Calculated properties

## amorphous In2O3, substitutional Ru on the In site, mean across sites
HSE06 results
remark: this method missed its lab check; a learned potential made the glass; only 3 of 6 sites gave a value
vertical level position in the gap measured from E_V, charge change -1 to 0: 2.24 eV
E_C − E_t, vertical transition -1 → 0: -0.03 eV

## intermetallic Mg2Pt9Au in P4/mmm
r2SCAN results
imaginary part of the interband dielectric function at 0.5 eV: 111
imaginary part of the interband dielectric function at 0.75 eV: 84
imaginary part of the interband dielectric function at 1 eV: 56
imaginary part of the interband dielectric function at 1.25 eV: 37
imaginary part of the interband dielectric function at 1.5 eV: 29
imaginary part of the interband dielectric function at 2 eV: 19

## rutile SnO2 in P4_2/mnm
r2SCAN results
shear modulus of elasticity: 98 GPa
Young's modulus E: 255 GPa
observed: shear modulus 98 GPa (polycrystal, ultrasonic), Young's modulus 263 GPa (298 K)

## calcium nickel fluoride (CaNiF4) in C2/c
r2SCAN+U results
shear modulus of elasticity: 42.7 GPa
Young's modulus E: 111 GPa
Poisson coefficient: 0.30
mass per unit volume: 3.96 g/cm^3
B: 92.8 GPa
A^U: 0.29

## Mg4ZnSe5 in R3m, holes
r2SCAN with spin–orbit coupling results
peak τ-scaled power factor σS²/τ at 300 K: 2.7 ×10¹⁰ W/(m K² s)
peak τ-scaled power factor σS²/τ at 600 K: 8.5 ×10¹⁰ W/(m K² s)
peak τ-scaled power factor σS²/τ at 900 K: 20 ×10¹⁰ W/(m K² s)

## intermetallic Hf2MnZn in P4/mmm
r2SCAN results
average Bader volume per Hf atom: 16.6 Å³
average Bader volume per Mn atom: 19.2 Å³
average Bader volume per Zn atom: 18.8 Å³

## Mn2GaS4 in Fd-3m
r2SCAN results
mean Bader effective charge Q_B of Mn: 1.34 e
mean Bader effective charge Q_B of Ga: 1.32 e
mean Bader effective charge Q_B of S: -1.00 e

## VSn2S3Se3 in R3
rVV10 results
remark: without LO-TO splitting
highest-frequency Γ mode without LO–TO splitting: 348 cm-1